1. Al2Te3 (space group Imm2): r2SCAN meta-GGA lowest optical phonon at the zone centre (negative if imaginary) 40.66 cm⁻¹, mean linear thermal expansion coefficient at 300 K 8.996 10⁻⁶/K, mean Grüneisen parameter at 300 K 0.581, heat capacity at constant pressure at 300 K 116.15 J/(mol K), entropy at 298.15 K 187.95 J/(mol K); vs lab value: Al2Te3 (phase not stated): heat capacity = 121.2 J/(mol K) (298 K)
2. CdO (space group Pm-3n): GGA-PBEsol lowest optical phonon at the zone centre (negative if imaginary) 49.69 cm⁻¹, mean linear thermal expansion coefficient at 300 K -0.072 10⁻⁶/K, mean Grüneisen parameter at 300 K -0.010, heat capacity at constant pressure at 300 K 42.76 J/(mol K), entropy at 298.15 K 59.82 J/(mol K); vs lab value: CdO (Fm-3m): heat capacity = 43.43 J/(mol K); CdO (NaCl type, Fm-3m): linear thermal expansion coefficient = 13.2 10⁻⁶/K (mean coefficient on heating, labelled alpha-1000); CdO (rock-salt): standard entropy = 54.8 J/(mol K) (298 K)
3. GaAlAsSb (space group P3m1): r2SCAN meta-GGA lowest optical phonon at the zone centre (negative if imaginary) 53.65 cm⁻¹, mean linear thermal expansion coefficient at 300 K 5.246 10⁻⁶/K, thermal expansion coefficient across the c axis at 300 K 5.246 10⁻⁶/K, thermal expansion coefficient along the c axis at 300 K 5.245 10⁻⁶/K, mean Grüneisen parameter at 300 K 0.673, heat capacity at constant pressure at 300 K 92.28 J/(mol K)
4. TiAuGa (space group F-43m): r2SCAN meta-GGA lowest optical phonon at the zone centre (negative if imaginary) 179.2 cm⁻¹, mean linear thermal expansion coefficient at 300 K 8.458 10⁻⁶/K, mean Grüneisen parameter at 300 K 1.598, heat capacity at constant pressure at 300 K 71.01 J/(mol K), entropy at 298.15 K 98.46 J/(mol K)
5. YIn2AlN4 (space group I-4): r2SCAN meta-GGA lowest optical phonon at the zone centre (negative if imaginary) 137.4 cm⁻¹, mean linear thermal expansion coefficient at 300 K 3.374 10⁻⁶/K, mean Grüneisen parameter at 300 K 0.714, heat capacity at constant pressure at 300 K 150.00 J/(mol K), entropy at 298.15 K 154.00 J/(mol K)
6. SnPbSi2O8 (space group Cmmm): GGA-PBEsol lowest optical phonon at the zone centre (negative if imaginary) 83.59 cm⁻¹, mean linear thermal expansion coefficient at 300 K 5.130 10⁻⁶/K, mean Grüneisen parameter at 300 K 1.194, heat capacity at constant pressure at 300 K 212.9 J/(mol K), entropy at 298.15 K 188.9 J/(mol K)
7. Ca2Nb2O7 (space group C2/m): r2SCAN meta-GGA lowest optical phonon at the zone centre (negative if imaginary) 80.68 cm⁻¹, mean linear thermal expansion coefficient at 300 K 2.713 10⁻⁶/K, mean Grüneisen parameter at 300 K 0.363, heat capacity at constant pressure at 300 K 209.9 J/(mol K), entropy at 298.15 K 223.9 J/(mol K); vs lab value: Ca2Nb2O7 (phase not stated): heat capacity = 218.1 J/(mol K) (298.15 K), standard entropy = 212.4 J/(mol K) (298.15 K, low-temperature heat capacity)
8. ordered SrSe0.5Te0.5 (space group R-3m): GGA-PBEsol lowest optical phonon at the zone centre (negative if imaginary) 97.49 cm⁻¹, mean linear thermal expansion coefficient at 300 K 14.83 10⁻⁶/K, thermal expansion coefficient across the c axis at 300 K 15.41 10⁻⁶/K, thermal expansion coefficient along the c axis at 300 K 13.67 10⁻⁶/K, mean Grüneisen parameter at 300 K 1.446, heat capacity at constant pressure at 300 K 49.68 J/(mol K)
9. TaRh (space group P4/nmm): r2SCAN meta-GGA lowest optical phonon at the zone centre (negative if imaginary) 117.6 cm⁻¹, mean linear thermal expansion coefficient at 300 K 7.128 10⁻⁶/K, mean Grüneisen parameter at 300 K 1.916, heat capacity at constant pressure at 300 K 49.76 J/(mol K), entropy at 298.15 K 76.80 J/(mol K)
10. Mg3InN (space group Pm-3m): PET-OMAD-S (machine-learned potential) lowest optical phonon at the zone centre (negative if imaginary) 133.9 cm⁻¹, mean linear thermal expansion coefficient at 300 K 12.80 10⁻⁶/K, mean Grüneisen parameter at 300 K 1.177, heat capacity at constant pressure at 300 K 113.10 J/(mol K), entropy at 298.15 K 139.30 J/(mol K)
11. ordered GaAs0.25Sb0.75 (space group P-4m2): r2SCAN meta-GGA lowest optical phonon at the zone centre (negative if imaginary) 60.19 cm⁻¹, mean linear thermal expansion coefficient at 300 K 6.758 10⁻⁶/K, mean Grüneisen parameter at 300 K 0.818, heat capacity at constant pressure at 300 K 47.54 J/(mol K), entropy at 298.15 K 72.98 J/(mol K)
12. AlNbO4 (space group P2/c): GGA-PBEsol lowest optical phonon at the zone centre (negative if imaginary) 153.8 cm⁻¹, mean electronic relative permittivity 5.046, mean linear thermal expansion coefficient at 300 K 4.323 10⁻⁶/K, mean Grüneisen parameter at 300 K 0.899, heat capacity at constant pressure at 300 K 106.32 J/(mol K), entropy at 298.15 K 86.16 J/(mol K); vs lab value: AlNbO4 (C2/m): heat capacity = 98.88 J/(mol K) (polycrystal, 273 K, DSC)
13. BaMgPF (space group P4/nmm): r2SCAN meta-GGA lowest optical phonon at the zone centre (negative if imaginary) 77.38 cm⁻¹, mean linear thermal expansion coefficient at 300 K 13.88 10⁻⁶/K, mean Grüneisen parameter at 300 K 1.260, heat capacity at constant pressure at 300 K 92.56 J/(mol K), entropy at 298.15 K 118.52 J/(mol K)
14. Hf3In (space group Pm-3n): GGA-PBEsol lowest optical phonon at the zone centre (negative if imaginary) 76.94 cm⁻¹, mean linear thermal expansion coefficient at 300 K 9.275 10⁻⁶/K, mean Grüneisen parameter at 300 K 1.637, heat capacity at constant pressure at 300 K 100.88 J/(mol K), entropy at 298.15 K 170.16 J/(mol K)
15. Ta2V (space group I4/mmm): GGA-PBEsol lowest optical phonon at the zone centre (negative if imaginary) 137.3 cm⁻¹, mean linear thermal expansion coefficient at 300 K 7.242 10⁻⁶/K, mean Grüneisen parameter at 300 K 1.721, heat capacity at constant pressure at 300 K 75.54 J/(mol K), entropy at 298.15 K 112.38 J/(mol K)
16. hcp Ir (space group P63/mmc): PET-OMAD-S (machine-learned potential) lowest optical phonon at the zone centre (negative if imaginary) 126.9 cm⁻¹, mean linear thermal expansion coefficient at 300 K 8.138 10⁻⁶/K, thermal expansion coefficient across the c axis at 300 K 8.596 10⁻⁶/K, thermal expansion coefficient along the c axis at 300 K 7.222 10⁻⁶/K, mean Grüneisen parameter at 300 K 3.113, heat capacity at constant pressure at 300 K 24.49 J/(mol K); vs lab value: Ir (Fm-3m): linear thermal expansion coefficient = 6.5 10⁻⁶/K (273 to 373 K), linear thermal expansion coefficient = 6.4 10⁻⁶/K (298 K, CRC Handbook value), Grüneisen parameter = 1.97; Ir (fcc, Fm-3m): linear thermal expansion coefficient = 6.84 10⁻⁶/K, heat capacity = 25 J/(mol K)